First-principles data

Compound  Symmetry  Case  Functional  Remark  Result  observed
tetragonal Ba2 Cd1 F2 Se2  P-4m2  sheared by +1.2% between the [100] and [001] axes  DFT-PBEsol  -  onset energy of strong light absorption (abs. coeff. 10/μm) 3.080 eV; reflectivity at 589 nm 20.63 %; 589 nm refractive index 2.660; extinction coefficient k at 589 nm 0.096; 193 nm refractive index 1.603; extinction coefficient k at 193 nm 1.645  -
monoclinic C2H3CuClN  P21/m  lattice fixed to that of C2H3AuClN  r²SCAN+D3(BJ)  -  onset energy of strong light absorption (abs. coeff. 10/μm) 3.622 eV; reflectivity at 589 nm 9.513 %; 589 nm refractive index 1.892; extinction coefficient k at 589 nm 0.000; 193 nm refractive index 1.778; extinction coefficient k at 193 nm 0.241  -
trigonal F6 Hf1 Mg1  P-31c  -  MN12-SX  -  onset energy of strong light absorption (abs. coeff. 10/μm) 10.57 eV; reflectivity at 589 nm 2.902 %; 589 nm refractive index 1.411; extinction coefficient k at 589 nm 0.000; 193 nm refractive index 1.479; extinction coefficient k at 193 nm 0.000  -
tetragonal O6 Pb1 Sn2 Sr1  I-42m  +3% (100) biaxial strain  LAK  -  onset energy of strong light absorption (abs. coeff. 10/μm) 3.966 eV; reflectivity at 589 nm 14.37 %; 589 nm refractive index 2.221; extinction coefficient k at 589 nm 0.000; 193 nm refractive index 2.111; extinction coefficient k at 193 nm 1.031  -
Ni2GeO4  Fd-3m  at 7.5 GPa  DD-r²SCANH  -  onset energy of strong light absorption (abs. coeff. 10/μm) 4.395 eV; reflectivity at 589 nm 11.55 %; 589 nm refractive index 2.029; extinction coefficient k at 589 nm 0.000; 193 nm refractive index 2.489; extinction coefficient k at 193 nm 0.311  -
K2CuAuCl6  I4/mmm  -  DFT-r2SCAN  doubtful: two programs disagree under PBEsol  onset energy of strong light absorption (abs. coeff. 10/μm) 0.424 eV; 589 nm refractive index 1.063; extinction coefficient k at 589 nm 0.961  -
monoclinic Cl4 Cs1 K2 Tl1  P2/m  -  PBEsol0  -  onset energy of strong light absorption (abs. coeff. 10/μm) 5.969 eV; reflectivity at 589 nm 6.209 %; 589 nm refractive index 1.664; extinction coefficient k at 589 nm 0.000; 193 nm refractive index 2.229; extinction coefficient k at 193 nm 0.389  -
orthorhombic zinc diphosphide (ZnP2)  Pna21  -  B1WC  -  onset energy of strong light absorption (abs. coeff. 10/μm) 3.117 eV; reflectivity at 589 nm 26.89 %; 589 nm refractive index 3.154; extinction coefficient k at 589 nm 0.000; 193 nm refractive index 2.600; extinction coefficient k at 193 nm 2.520  ZnP2 (P41212): refractive index 3.28 (single crystal, at 632.8 nm, in the basal plane, 293 K)
rhombohedral F6 I1 Tl1  R-3m  -  HSEsol  -  onset energy of strong light absorption (abs. coeff. 10/μm) 4.870 eV; reflectivity at 589 nm 7.334 %; 589 nm refractive index 1.743; extinction coefficient k at 589 nm 0.000; 193 nm refractive index 1.496; extinction coefficient k at 193 nm 0.028  -
tetragonal Al2 As3 Ga2 N1  P-4m2  -  DFT-r2SCAN  -  onset energy of strong light absorption (abs. coeff. 10/μm) 2.022 eV; reflectivity at 589 nm 30.17 %; 589 nm refractive index 3.354; 193 nm refractive index 1.711; extinction coefficient k at 193 nm 2.786  -
monoclinic Ba2 Bi1 O6 Ta1  C2/m  uniaxial strain ∥ [001]: +1.5%  CAM-B3LYP  -  onset energy of strong light absorption (abs. coeff. 10/μm) 6.752 eV; reflectivity at 589 nm 10.82 %; 589 nm refractive index 1.980; extinction coefficient k at 589 nm 0.000; 193 nm refractive index 2.432; extinction coefficient k at 193 nm 0.016  -
monoclinic Al1 La1 O5 Ti1  C2/c  -  DFT-PBEsol  -  onset energy of strong light absorption (abs. coeff. 10/μm) 4.361 eV; reflectivity at 589 nm 14.56 %; 589 nm refractive index 2.234; extinction coefficient k at 589 nm 0.000; 193 nm refractive index 2.326; extinction coefficient k at 193 nm 1.134  -